DFT results

In2GaAlN4 (space group Cm), (010) surface, 6.7 Å film by HSE06@PBE => CBM depth below vacuum 4.28 eV
alpha-GeSe (space group Pnma), sheet, 2 layers by optB88-vdW => CBM depth below vacuum 3.79 eV; vs measured: GeSe (Pnma): surface electron affinity = 4.27 eV (ionisation energy less the band gap)
ordered In0.5Ga0.5S (space group R3m), ultrathin sheet, 4 layers by PBEsol+D3 (remark: doubtful) => CBM depth below vacuum 5.60 eV
GaSb, (110) film, about 9 Å thick by PBE => CBM depth below vacuum 4.03 eV
GeAsSe, neutral point defect Ge_As in a sheet, 24-atom cell by HSE06@PBE => CBM depth below vacuum 4.74 eV
BiSbSe2Te (space group R3m), sheet, 1 layer by HSE06@PBE => CBM depth below vacuum 4.43 eV
ordered In0.4Al0.6As(100) slab (space group Imm2), 4.1 Å film by PBEsol => CBM depth below vacuum 3.70 eV
rocksalt rubidium hydride(110) slab, 8.4 Å film by r²SCAN+rVV10 => CBM depth below vacuum 0.59 eV
wurtzite ZnO (space group P63mc), (10-10) surface, 11.2 Å film by PBEsol => CBM depth below vacuum 4.98 eV; vs measured: surface electron affinity = 4.6 eV (single crystal, (10-10) face, sputtered and annealed, extrapolated to time zero after annealing, ARUPS)
Si (elemental silicon), (111) facet, 6.3 Å film, hydrogen-capped by rSCAN => CBM depth below vacuum 3.48 eV
FeNbO4 (iron orthoniobate) (space group Cmmm), (010) facet, 6.7 Å film by PBEsol (remark: not the ground state) => CBM depth below vacuum 6.01 eV
tetragonal strontium molybdate(VI), (001) facet, 9.1 Å film by LDA => CBM depth below vacuum 3.68 eV
GeSiN2O, (100)-oriented film, about 10 Å thick (on the ordered crystal's own axes), with Sb for the outermost N by PBEsol => CBM depth below vacuum 3.45 eV
Li2NbBiO6(11-20) slab (space group R-3), 10.4 Å film by HSE06@PBE => CBM depth below vacuum 6.00 eV
herzenbergite (tin(II) sulfide), (010) facet, 6.0 Å film by PBE => CBM depth below vacuum 4.25 eV; vs measured: SnS (Pnma): surface electron affinity = 3.65 eV (single crystal, 300 K, XPS and IPES)
CdHgSe2 (space group P3m1), (11-20) surface, 8.8 Å film by r2SCAN => CBM depth below vacuum 4.58 eV